According to r²SCAN, LiFeSb in F-43m has a formation energy from the elements of -0.05 eV per atom.
According to r2SCAN+rVV10, SrEuN in R3m has a formation energy from the elements of -0.83 eV per atom.
Experimentally, CaCd3 (phase not stated) has a formation enthalpy of -126 kJ/mol. At the r²SCAN level, CaCd3 in Pm-3m shows a formation energy from the elements of -0.23 eV per atom.
At the r²SCAN level, La2Rh3Ir2B4 in Fmmm shows a formation energy from the elements of -0.80 eV per atom.
According to r²SCAN, ThRhGe in Pnma has a formation energy from the elements of -0.95 eV per atom.
At the DFT-LDA level, GaAlP2 in P3m1 shows a formation energy from the elements of -0.49 eV per atom.
At the rev-vdW-DF2 level, Hf3Ge4Si2 in C222 shows a formation energy from the elements of -0.44 eV per atom.
According to r2SCAN+rVV10, Rb2Sn2S5 in Cmcm has a formation energy from the elements of -0.89 eV per atom.
Experimentally, UB2O6 (C2/c) has a formation enthalpy of -2543 kJ/mol (298.15 K, reaction calorimetry). According to HSE06+D3, uranyl metaborate (UB2O6) in C2/c has a formation energy from the elements of -2.83 eV per atom.
At the r2SCAN+U+rVV10 level, HgV2I4 in Fd-3m shows a formation energy from the elements of -0.36 eV per atom.
At the r²SCAN level, WMoN in R3m shows a formation energy from the elements of -0.23 eV per atom.
According to r²SCAN, PdAuF5 in Cm has a formation energy from the elements of -1.24 eV per atom.